First-principles data

Pd6Ga2P (No. 189)
functional: r2SCAN
optical reflectivity R at 450 nm: 52 %
optical reflectivity R at 550 nm: 61 %
optical reflectivity R at 633 nm: 54 %
optical reflectivity R at 650 nm: 51 %

dizirconium silicide(10-10) (No. 189), 6.3 Å thin film
functional: HSEsol
computed bandgap energy: 0.00 eV
experiment: bulk Zr2Si (tetragonal, I4/mcm): band gap = 0 eV (metallic, no gap)

Sr8GaGe2 (No. 12)
functional: r2SCAN
formation energy: -0.37 eV atom⁻¹

AuInS2 (No. 4)
functional: r2SCAN+rVV10
NN Au–S separation: 2.29 angstrom
NN In–S separation: 2.53 angstrom

a-Sn0.63Ge0.27Zn0.1O1.9
functional: r2SCAN+rVV10
remark: a learned potential made the glass; this method failed its lab check; its conductivities tend to be low
Allen-Feldman thermal conductivity at 600 K: 0.852 W m⁻¹ K⁻¹

cubic perovskite strontium zirconate
functional: r2SCAN
cell volume per atom: 14.3 Å3/atom
experiment: SrZrO3 (Pnma): volume = 13.79 Å³/atom (diffraction)

Sc2Pd5Si3 (No. 36)
functional: r2SCAN
Sc 3d orbital occupancy per atom: 1.8
centroid of the occupied Sc 3d PDOS (EF = 0): -2.34 eV
Pd 4d orbital occupancy per atom: 9.3
centroid of the occupied Pd 4d PDOS (EF = 0): -3.89 eV
Si 3p orbital occupancy per atom: 3.0
centroid of the occupied Si 3p PDOS (EF = 0): -3.77 eV

ordered YIn0.5Al0.5 (No. 38)
functional: r2SCAN
NN In–Al separation: 2.76 angstrom
NN Y–Al separation: 3.17 angstrom
NN Y–In separation: 3.17 angstrom

ZnGa4As4S (No. 160), at T = 300 K
functional: r2SCAN
κL along a in a single 100 nm grain: 9.6 W m⁻¹ K⁻¹
lattice thermal conductivity κL of an individual 100 nm crystallite along the b axis: 9.6 W m⁻¹ K⁻¹
c-axis κph within one 100 nm crystallite: 6.0 W m⁻¹ K⁻¹

MgPd2Au2 (No. 12)
functional: r2SCAN
mean Bader basin volume V_Bader of Mg: 5.5 Å³
mean Bader basin volume V_Bader of Pd: 17.7 Å³
mean Bader basin volume V_Bader of Au: 20.1 Å³

ordered Cd0.5Zn0.5Te (No. 122), F_Te defect
functional: r2SCAN+rVV10 with HSE06 band edges
E_ZPL (electron capture, initial charge 0): 1.12 eV
mean phonon energy Eph for capture of an electron by the 0 charge state: 14 meV

Sn2TiS2Se4 (No. 164), +1.5% (0001) biaxial strain
functional: TPSS
computed bandgap energy: 0.24 eV

Hf3Ni4Sb4 (No. 121)
functional: r2SCAN shifted to the HSE06 gap
long-wavelength index of refraction: 4.12
electronic dielectric constant: 17.0
n(589 nm): 5.12
static electronic birefringence: 0.036
Δn at 589 nm: 0.372
photon energy hν at the 1 per micron onset of direct absorption: 1.35 eV

Ca2Ir2In3Ge (Cm)
functional: r2SCAN
modulus of rigidity: 34.0 GPa
E-modulus: 89.0 GPa
Poisson ratio: 0.31
crystal density: 8.55 g/cm3
bulk modulus: 74.2 GPa
universal anisotropy index A^U: 1.1

lithium orthovanadate (No. 31)
functional: r2SCAN+rVV10
formation energy: -2.58 eV atom⁻¹

ordered Mg2IrSn0.5Si0.5 (No. 187)
functional: r2SCAN
unscreened Drude ħω_p: 5.00 eV
lowest bare plasma energy over all polarisations: 1.59 eV
lowest plasmon excitation energy: 15.57 eV
solar absorptance αs (opaque): 48 %
T_vis of a 10 nm film: 35 %
spectral extent of optical hyperbolicity: 0.29 eV

Lu2MnTiO6 (No. 14)
functional: HSE06
magnitude of the largest Mn magnetic moment within atomic spheres: 4.16 μB

CeCm(PO4)2 (No. 119)
functional: HSE06
largest absolute value of the integrated magnetization in a Cm atomic sphere: 6.53 μB
magnitude of the largest Ce magnetic moment within atomic spheres: 0.95 μB

crystalline Ir on amorphous ZrO2 with 2 O/nm² between them
functional: r2SCAN with HSE06 band edges
remark: a learned potential made the glass; doubtful
p-SBH: 2.705 eV

C12H19N5O2 (No. 2)
functional: r2SCAN+rVV10
modulus of rigidity: 8.0 GPa
E-modulus: 20.6 GPa
Poisson ratio: 0.29
crystal density: 1.49 g/cm3
bulk modulus: 14.9 GPa
universal anisotropy index A^U: 1.7

Cs2H2Te (No. 15), -1% (010) biaxial strain
functional: PET-OMAD-S (machine-learned potential)
cell volume per atom: 32.9 Å3/atom

CrTiN (No. 129)
functional: r2SCAN
interband ε2 averaged over 800–2500 nm: 29

CoAg3Cu4 (No. 10)
functional: PBEsol
computed bandgap energy: 0.00 eV

hafnium germanate (No. 88)
functional: r2SCAN
mean linear thermal expansion coefficient at 300 K within the full quasi-harmonic approximation (r2SCAN): 4.8 10⁻⁶/K
proportion of the positive part of the thermal expansion coefficient α at 300 K cancelled by phonons with Grüneisen parameter γ < 0, from the r2SCAN functional: 0.00 %